Computed values

| Formula | Space group | System | Theory | Remark | Result | experiment |
|---|---|---|---|---|---|---|
| rock-salt CaO | Fm-3m | at 15 GPa | r2SCAN | - | calculated smallest direct gap 4.509 eV | CaO (NaCl structure, Fm-3m) at ambient pressure: smallest direct gap 6.88 eV (2 K, at X) |
| GeSSe | #156 | -1% uniaxial strain along [0001] | r2SCAN+D3(BJ) | - | mean transverse strain 0.084 % | - |
| LuCo2Be4 | P42/mnm | - | r2SCAN | - | density 7.11 g/cm³; energy above competing phases 152 meV/atom; cohesive energy 4.20 eV/atom; states at Fermi level 0.45 per eV per atom | - |
| Cs2KOsO6 | Imm2 | - | r2SCAN | the magnetic order is undecided | largest atomic moment 0.50 μB; magnetisation 0.06 T; lead of parallel spins over the best other order 0.0 meV per magnetic atom | - |
| Sb<sub>2</sub>Se<sub>2</sub>Te | #160 | 2D sheet, 1 layer | optB88-vdW | doubtful: it includes the strain energy of another functional's geometry | cleavage energy 0.38 J/m2 | - |
| MoSSe | #156 | 2D sheet, 2 layers | rVV10 | - | cleavage energy 0.48 J/m2 | - |
| Zn<sub>3</sub>Pb<sub>2</sub>S<sub>4</sub>Se | #160 | - | PBEsol | - | hole mass (harmonic mean over directions) 0.884 m_e | - |
| Hf2NH | P3m1 | - | linear response in PBEsol | - | electron-phonon coupling λ 0.21 | - |
| LiTcO<sub>4</sub> (lithium pertechnetate) | #227 | - | PBEsol | - | magnetic moment 0.00 μB/atom | - |
| Hg<sub>2</sub>Sr<sub>3</sub> | #127 | - | r2SCAN | - | least plasma energy over polarisations 2.67 eV; share of sunlight that a flat surface absorbs 29 %; plasmonic quality −ε1/ε2 at 633 nm 1.24; reflectance at 633 nm 71 %; transmittance of daylight through a film 10 nm thick 46 % | - |
| spinel dilithium tetrachlorozincate | - | - | PBE | - | volume 20.2 Å³/atom | volume 19.77 Å³/atom (diffraction) |
| ReMoW<sub>2</sub>S<sub>8</sub> | #6 | 2D sheet, 2 layers | PBE+D3(BJ) | - | cleavage energy 0.61 J/m2 | - |
| white tin (elemental tin) | - | at 4 GPa | r2SCAN | - | density of states within about 0.2 eV of the Fermi level 0.414 states/eV per atom; mean Fermi velocity 13.83 10⁵ m/s; Drude plasma energy (mean over directions) 9.389 eV; Drude plasma energy (in the basal plane) 9.593 eV; Drude plasma energy (along c) 8.966 eV; resistivity times mean free path, ρλ (mean over directions) 8.363 10⁻¹⁶ Ω m² | - |
| FeF<sub>4</sub> (iron(IV) fluoride) | #43 | - | r2SCAN+U | - | magnetisation 0.00 T; lead of parallel spins over the best other order -9.5 meV per magnetic atom | - |
| NiLi<sub>2</sub>P<sub>2</sub> | #63 | - | r2SCAN+rVV10 | - | lowest optical vibration at Γ 79 cm⁻¹; highest vibration at Γ, with the longitudinal shift 531 cm⁻¹ | - |
| ZrHfCAs | #123 | - | r2SCAN | - | lowest optical phonon at the zone centre (negative if imaginary) -75.35 cm⁻¹ | - |
| Sn<sub>2</sub>RbF<sub>5</sub> | #8 | - | r2SCAN+rVV10 | - | formation energy -2.52 eV/atom | - |
| rock-salt BaSe | Fm-3m | - | HSE06 | - | calculated least direct gap 3.04 eV | smallest direct gap 3.66 eV (NaCl type, single crystal, 2 K, direct gap at X point) |
| Cs2PdTeO5 | C2/m | - | r2SCAN | - | formation energy -1.28 eV/atom | - |
| SiO<sub>2</sub> (silicon dioxide) | #182 | neutral Cu at an interstitial site, 36-atom cell | HSEsol | doubtful | calculated widest gap near the Fermi level 1.868 eV | undoped SiO2 (quartz, P3121): band gap 9.0 eV (approximate) |
| InHgSbTe | #25 | - | r2SCAN+rVV10 | - | density 6.69 g/cm³; cohesive energy 2.33 eV/atom; states at Fermi level 0.00 per eV per atom | - |
| Zr<sub>3</sub>Sb | #121 | - | r2SCAN+rVV10 | - | highest plasma frequency 1.96 eV; ratio of the highest to the middle plasma frequency 1.5 | - |
| Zn3SSeTe | P3m1, trigonal | - | MACE-MPA-0 (machine-learned potential) | - | lowest optical phonon at the zone centre (negative if imaginary) 39.82 cm⁻¹ | - |
| VCr2C2 | Cmcm | - | PBE | - | shear modulus 94 GPa; Young's modulus 254 GPa | - |